| formula | space group | case | measured | functional | remark | result |
|---|---|---|---|---|---|---|
| Br3Cl3INb3Te | P3m1 | - | - | r²SCAN+rVV10 | - | energy barrier for interlayer sliding 3.48 meV/Å^2; sliding barrier ΔE_slide (larger value if there are two inequivalent gaps) 3.48 meV/Å^2 |
| CrZn3 | Cmcm | - | - | r²SCAN with spin–orbit coupling | - | magneto-crystalline anisotropy energy density K_MCA 0.073 MJ/m³; magnetic anisotropy energy (MAE) 0.026 meV per magnetic atom |
| AgBa2Sb4Zn3 | P-4m2 | - | - | r²SCAN+rVV10 | - | ε2 at 0.5 eV excluding the intraband (Drude) term 14; ε2 at 0.75 eV excluding the intraband (Drude) term 9.5; ε2 at 1 eV excluding the intraband (Drude) term 9.4; ε2 at 1.25 eV excluding the intraband (Drude) term 9.4; ε2 at 1.5 eV excluding the intraband (Drude) term 9.1; ε2 at 2 eV excluding the intraband (Drude) term 11 |
| CaGdAgS3 | C2/m | - | - | r2SCAN | - | calculated band-gap energy 0.99 eV |
| 3R-tungsten disulphide | R3m | +1.5% [1-100]/[11-20] shear strain | WS2 (single layer, P63/mmc): hole mass 0.4 m_e (monolayer, film, 110 K, ARPES) | r2SCAN | - | orientationally averaged effective hole mass (harmonic average) 0.708 m_0 |
| Co2InZr2 | Cmmm | - | - | r2SCAN | - | ωp 2.80 eV; Fermi velocity vF (rms) 3.25 ×10⁵ m/s; ρλ 21.7 ×10⁻¹⁶ Ω m²; ωp,min 1.81 eV; largest principal plasma frequency 3.68 eV; ρλ product along the best axis 13.1 ×10⁻¹⁶ Ω m² |
| YB6(111) [Pm-3m]/YPO4(110) [I4_1/amd] junction | - | - | - | r²SCAN+rVV10 | this method failed a lab check: work of separation | W_sep 1.09 J m⁻² |
| Ru2VZn | P4/mmm | - | - | HSE06 | - | frequency of the lowest Γ-point optical mode (negative values denote imaginary frequencies) 98.10 cm-1 |
| Ti3Ru4Ga | R-3m | - | - | r2SCAN | - | ΔEf -0.78 eV atom⁻¹ |
| m-zirconium dioxide | - | defect pair of Hf replacing Zr and Ge replacing Zr | - | HSE06 | - | (0/1+) CTL above the VBM 0.59 eV; (0/1+) CTL below the CBM 4.62 eV; (2-/0) CTL above the VBM 3.70 eV; (2-/0) CTL below the CBM 1.50 eV |
| ordered Sn0.25Si0.25Ge0.5 | Pm | +1% [010] uniaxial strain | - | PBEsol | - | frequency of the lowest Γ-point optical mode (negative values denote imaginary frequencies) 43.22 cm-1 |
| Se in place of Ge or Si at the interface of SiO2 on Si0.75Ge0.25(001) | - | 1.66×10¹⁴ per cm² | - | HSE06 | another sort of site lies lower; energies inside the oxide are probably several eV too high; a lone dopant may differ; an idealized interface; this method failed its lab check | energy difference ΔE (Ge site in the bulk-like region of Si0.75Ge0.25 minus main interfacial site) 0.82 eV; E(Ge site, Si0.75Ge0.25 atomic layer 3) − E(main interface site) 0.00 eV; solute energy relative to the main interface site (substituted for Si, second atomic layer on the Si0.75Ge0.25 side) 0.07 eV; E(X_O, interface) − E(X, main interface site) -1.26 eV; energy difference ΔE (Si site in the bulk-like region of SiO2 minus main interfacial site) 7.63 eV |